Calculated properties

α-Ti3SiC2 / PET-OMat, Reuss's bound at 300 K, on a structure that the potential relaxed and DFT didn't / bulk modulus 176 GPa [experiment: bulk modulus 187 GPa (polycrystal)]
Ga3FeLa4O12 (space group P-1), for T = 600 K / r2SCAN+U / phonon thermal conductivity in the a direction inside one 100 nm grain 2.3 W/(m K) / intragrain lattice thermal conductivity along b for a grain size of 100 nm 2.2 W/(m K) / intragrain lattice thermal conductivity along c for a grain size of 100 nm 2.0 W/(m K)